Computed values

Compound, Symmetry, System, Method, Remark, Result, experimental value
CePO4, P6222, -, r2SCAN+U, -, mean atomic volume 15.9 Å3/atom, CePO4 (P21/c): volume = 12.45 Å³/atom (diffraction)
SrInSiH, P3m1, -, PBEsol, -, enthalpy of formation -0.35 eV/atom, -
YTaO4 (yttrium tantalate), Cmc21, constrained to the BiTaO4 lattice, HSE06, -, calculated direct band gap 5.284 eV, "unstrained YTaO4 (C2/c): optical gap = 5.0 eV (single crystal, absorption edge from Tauc plots of polarized transmittance)"
Ag2AuV3S6, P-62m, -, HSE06, -, max. abs. magnetic moment per V atom (within atomic spheres) 1.26 μ_B, -
Nb3Mo2Ru, P4/mmm, constrained to the V3Mo2Ru lattice, r²SCAN, -, ρλ along the c-axis 10.03 10⁻¹⁶ Ω m², -
Ca3PdAl3Ge2, P-62m, -, r²SCAN, -, ħω_p 3.36 eV; Fermi velocity vF (rms) 5.11 ×10⁵ m/s; ρλ 25.4 ×10⁻¹⁶ Ω m²; minimum plasma frequency 2.87 eV; plasma frequency along the direction where it is highest 3.57 eV; ρ × λ (best axis) 23.7 ×10⁻¹⁶ Ω m², -
Zr4CoCu3, P4/mmm, -, r²SCAN, -, mean atomic volume 17.1 Å3/atom, -
PdSn2, Fm-3m, "+3% uniaxial strain along [001], other dimensions held", PBEsol, -, lowest zone-center optical phonon frequency (negative if imaginary) 113.8 cm^-1, -
CoCuAuNi2, P4mm, -, HISS, -, calculated electronic band gap 0.00 eV, -
Hf3Zr3FeAl2, P-62m, -, r²SCAN, -, average Bader charge of Hf 0.66 e; average Bader charge of Zr 0.91 e; average Bader charge of Fe -1.98 e; average Bader charge of Al -1.37 e, -
C12H44N4O16P4, P-1, -, r2SCAN+rVV10, -, electron DOS mass mde 1.0 m0; effective conduction band density of states (300 K) 2.5e+19 per cm³; energy offset of the second conduction band from the first 0.60 eV; hole DOS mass mdh 21 m0; Nv at 300 K 2.3e+21 per cm³; energy separation ΔE to the next valence band 0.00 eV, -
CaSnSe2, P4/nmm, -, r2SCAN+rVV10, -, average Bader charge of Ca 1.50 e; average Bader charge of Sn 0.93 e; average Bader charge of Se -1.21 e, -
Hf2ZnSb, P21/m, -, r²SCAN, -, DOS(EF) (with SOC) 0.44 per eV per atom, -
MoCuAl, Fmmm, -, HSE06, -, mean atomic volume 14.2 Å3/atom, -
K2Tl3InBr6, C2, "+1.5% equibiaxial strain in (001), other strain components zero", r²SCAN, -, lowest zone-center optical phonon frequency (negative if imaginary) 14.97 cm^-1; mean high-frequency relative permittivity 3.777; directionally averaged long-wavelength refractive index 1.944, -
Hf2TiInB, P4/mmm, -, r²SCAN, -, product of resistivity and electron mean free path along the least favourable axis 203 ×10⁻¹⁶ Ω m², -
FeNi5Pd2, I4/mmm, -, r²SCAN, -, "ε″ (interband, 0.5 eV) 80; ε″ (interband, 0.75 eV) 65; ε″ (interband, 1 eV) 51; ε″ (interband, 1.25 eV) 43; ε″ (interband, 1.5 eV) 36; ε″ (interband, 2 eV) 22", -
RbLaO2 (10-14)/SiC (110) (F-43m), -, -, r2SCAN+rVV10, -, work of separation W_sep 1.10 J/m²; minimum interfacial distance 1.63 Å; interface dipole -2.54 eV, -
ordered Ta0.5Nb0.5C, R-3m, -, r²SCAN, the crystal is unstable, energy released upon reaction with solid Ni 0.15 eV per Ni atom, -
CaSiN2 (calcium silicon nitride), Pna21, -, r²SCAN, -, bulk-to-shear modulus ratio 2.00; longitudinal sound velocity 8.59 km/s; shear wave velocity 4.70 km/s; mean sound speed 5.24 km/s; Debye temperature 675 K; glass limit of κ_lat 1.9 W/m-K, -
NiFe(PO4)2, R3, "(10-11) slab, outermost layer O (out of PO2), subsurface Ni, O and PO", r²SCAN, -, vacuum work function 7.30 eV, -
Ba3Sr6Zn, P-3m1, -, r²SCAN, "metallic, and in good metals electrons carry most of the heat", bulk-to-shear modulus ratio 1.87; longitudinal sound velocity 2.54 km/s; shear wave velocity 1.42 km/s; mean sound speed 1.58 km/s; Debye temperature 122 K; glass limit of κ_lat 0.20 W/m-K, -
Zr7Te, Fm-3m, -, MACE-MPA-0 (machine-learned potential), -, mean atomic volume 22.2 Å3/atom, -
AgAuCl2, C2/m, -, r2SCAN+rVV10, -, energy above the convex hull 59 meV/atom; cohesive energy of the solid 2.85 eV/atom; volumetric mass density 6.79 g cm⁻³; ΔEf with SOC -0.437 eV/atom, -
rock-salt barium oxide, -, "barium vacancy hopping, doubly negative", RPA+ on HSE06's orbitals, not checked against measurements, activation energy for one nearest-neighbor hop (3.92 Å) 1.45 eV, -
Na2CuFeO4, P2/m, -, r2SCAN+U, -, copper 3d occupation number per atom 9.0; normalized first moment of the occupied Cu 3d projected density of states about the VBM -4.89 eV; iron 3d occupation number per atom 5.7; normalized first moment of the occupied Fe 3d projected density of states about the VBM -5.70 eV; oxygen 2p occupation number per atom 5.2; normalized first moment of the occupied O 2p projected density of states about the VBM -2.68 eV, -
MoCr5, C2/m, -, HSE06, without LO-TO splitting, highest Γ-point phonon frequency 396 cm^-1, -
BiZrSbO6, P-31c, -, r²SCAN, -, mean Bader atomic volume of bismuth 18.3 Å^3; mean Bader atomic volume of zirconium 10.2 Å^3; mean Bader atomic volume of antimony 9.0 Å^3; mean Bader atomic volume of oxygen 14.7 Å^3, -
K3ClF6, P21/c, -, r²SCAN, -, electron DOS mass mde 28 m0; effective conduction band density of states (300 K) 3.8e+21 per cm³; energy offset of the second conduction band from the first 0.00 eV; effective mass of holes 34 m0; hole DOS mass mdh 19 m0; Nv at 300 K 2.1e+21 per cm³, -
K2IrCl5·H2O, Pnma, -, r²SCAN, -, mean Bader atomic volume of potassium 21.6 Å^3; mean Bader atomic volume of iridium 14.7 Å^3; mean Bader atomic volume of oxygen 15.8 Å^3; mean Bader atomic volume of hydrogen 2.1 Å^3; mean Bader atomic volume of chlorine 31.1 Å^3, -
Cs2NaAlBr3F3, Fmm2, -, r²SCAN, -, enthalpy of formation -2.59 eV/atom, -
Sb2F7, P21/m, "F vacancy, site 2e at 0.85 0.25 0.79, in the growth that favours it most", r2SCAN+rVV10 with HSE06 band edges, "further charges may be stable; From another starting structure this defect rearranged the whole cell, so a lower form exists, its energies are upper limits, and its levels may be wrong", formation energy for EF in the middle of the band gap 0.95 eV, -